Na
Electron affinity: 0.55 eV

Th
Electron affinity: 0.61 eV

Tl
Electron affinity: 0.32 eV

V
Electron affinity: 0.53 eV

Mg
Electron affinity: no stable anion

Fe
Electron affinity: 0.15 eV